## zinc-blende boron arsenide, pressurized to 10 GPa
PBE+D3 results
volume: 12.9 Å³ per atom
expt.: BAs (F-43m) at ambient pressure: volume 13.63 Å³/atom (diffraction)

## NdAl3C3 (P-6m2)
r2SCAN+rVV10 results
remark: 4f levels left out
computed band gap: 0.26 eV

## LaFeSbO6 (P1)
r2SCAN results
density: 5.78 g/cm³
energy above competing phases: 10 meV/atom
cohesive energy: 5.31 eV/atom

## Pd5Hf (P-62m)
r2SCAN results
net moment: 0.00 μB per atom

## Sn2LuTlS4 (Cmmm)
r2SCAN+rVV10 results
density: 6.33 g/cm³
cohesive energy: 4.31 eV/atom
states at Fermi level: 0.005 per eV per atom

## Os5NiLu3 (P-3m1)
PBE results
density: 16.49 g/cm³
energy above competing phases: 21 meV/atom
cohesive energy: 6.94 eV/atom
states at Fermi level: 0.77 per eV per atom

## BiCaO2I (I4mm)
HSE06 results
computed band gap: 2.96 eV

## TlReO4 (Cmc21)
r2SCAN results
net moment: 0.00 μB per atom